Computed values

crystal	symmetry	case	functional	remark	calculated smallest direct gap [eV]	experiment
KSbZn	P-6m2, hexagonal	under biaxial strain of +3% in the (0001) plane	PBE0	-	1.792	-
marcasite-type ruthenium diarsenide	-	under biaxial strain of -0.75% in the (100) plane	GGA-PBE	-	0.817	-
ordered InP0.75As0.25	I-42m, tetragonal	in the In4P3Sb lattice	LDA	doubtful: the gap is so narrow that the bands may be crossed or inverted	0.074	-
GeN4Sn2	P21/m, monoclinic	(010) face, film 6.6 angstroms in thickness	r²SCAN	-	0.720	-
zinc-blende indium phosphide	-	ε_[001] = +0.75%, uniaxial	GGA-PBEsol	-	0.537	unstrained InP (cubic (-43m), F-43m): band gap = 1.35 eV
delafossite copper aluminum oxide	R-3m, rhombohedral	under biaxial strain of +0.5% in the (0001) plane	GGA-PBE	-	2.592	-
alpha-quartz-type beryllium fluoride	-	-	GW (G₀W₀@PBEsol)	-	13.32	-
CdI2-type magnesium iodide	-	-	LDA (VWN)	-	3.460	-
rhombohedral Bi2Se3	R-3m	sheet, 3 layers	optB88-vdW	-	0.401	Bi2Se3 (tetradymite-type, 6 quintuple layers, R-3m): optical gap = 0.5 eV (few layers, film, 6 layers, optical absorption)
macedonite (lead titanate)	-	-	GW (G₀W₀@PBE)	-	3.834	-
ScGaAl2N4	P-42m	-	r²SCAN	-	4.005	-
CdSe3Zn2	I-4m2, tetragonal	-	GGA-PBE	-	0.808	-